Experimentally, B6As (R-3m) has a bulk modulus of 150 GPa (powder, 300 K, synchrotron X-ray diffraction in a diamond anvil cell). According to r²SCAN+rVV10, B6As (R-3m) has a B_0 of 193 GPa. According to PET-MAD-S 1.6 (machine-learned potential), ScAl4AgSe8 (R3m) has a B_0 of 69 GPa. At the DFT (r2SCAN) level, SrLa2B18 (P4/mmm) shows a B_0 of 172 GPa. At the DFT (PBEsol) level, Mg6AlGe (P4/mmm) shows a B_0 of 48 GPa. At the DFT (r2SCAN) level, MnSc2Se4 (Fd-3m) shows a B_0 of 64 GPa. At the DFT (r2SCAN) level, V4WAl (Cmmm) shows a B_0 of 177 GPa. According to r²SCAN+rVV10, C10H8CoN2S2 (C2/c) has a B_0 of 15 GPa. At the r²SCAN+D4 level, Pt5Te6 (R-3m) shows a B_0 of 61 GPa. According to DFT (r2SCAN), CdHfN2 (R-3m) has a B_0 of 194 GPa. At the PET-OMat-S (machine-learned potential) level, K2AlTlI6 (R3) shows a B_0 of 12 GPa.